Simulation summary

[r2SCAN shifted to the HSE06 gap] beta-hafnium molybdate in C2/c, monoclinic: RI at 589 nm (19° from the c axis) = 2.14, refractive index nb at 589 nm = 2.27, principal refractive index at 589 nm (14° from a) = 2.31
[r2SCAN+U shifted to the HSE06 gap] FeCm3O6 in Cmc21, orthorhombic: na(589 nm) = 2.18, refractive index nb at 589 nm = 2.16, index of refraction for c-polarized light (589 nm) = 2.24
[r2SCAN shifted to the HSE06 gap] ThWO4(TeO3) in P21/c: RI at 589 nm (6° from the c axis) = 2.15, refractive index at 589 nm nearly parallel to a* = 2.23, refractive index nb at 589 nm = 2.25
[r2SCAN+rVV10 shifted to the HSE06 gap] CsKSe in Pnma: na(589 nm) = 2.04, refractive index nb at 589 nm = 2.02, index of refraction for c-polarized light (589 nm) = 2.04
[r2SCAN+rVV10 shifted to the HSE06 gap] zinc(II) fluoride in Cmce, orthorhombic: na(589 nm) = 1.52, refractive index nb at 589 nm = 1.52, index of refraction for c-polarized light (589 nm) = 1.46 [experiment: ZnF2 (P42/mnm): refractive index = 1.529 (powder, at 589 nm, along c, grain immersion in white light); ZnF2 (rutile, P42/mnm): refractive index = 1.502 (at 589 nm, in the basal plane)]
[r2SCAN+rVV10 shifted to the HSE06 gap] tetragonal antiperovskite dilithium hydroxide chloride: refractive index perpendicular to the c axis at 589 nm = 1.63, index of refraction for c-polarized light (589 nm) = 1.66
[r2SCAN+rVV10 shifted to the HSE06 gap] PrFe(CN)6·4H2O in Cmcm: na(589 nm) = 1.68, refractive index nb at 589 nm = 1.66, index of refraction for c-polarized light (589 nm) = 1.65
[r2SCAN+rVV10 shifted to the HSE06 gap] C12H12CuN2O6 in Cc: RI at 589 nm (30° from the c axis) = 1.66, principal refractive index at 589 nm (36° from a) = 1.70, refractive index nb at 589 nm = 1.74